DFT results

When HoIr [#221] is calculated with vdW-DF-cx, the V/N is 19 A^3/atom. Experiment gives it a volume of 19.36 Å³/atom (diffraction).

When ZnPd2Si2 [#12] is calculated with PET-OMat-S (machine-learned potential), the V/N is 16 A^3/atom.

When BiRuO4 [#15] is calculated with HSEsol, the V/N is 12 A^3/atom.

We ran PBEsol on ZrNbSi2P2 [#99] and found that its V/N is 16 A^3/atom.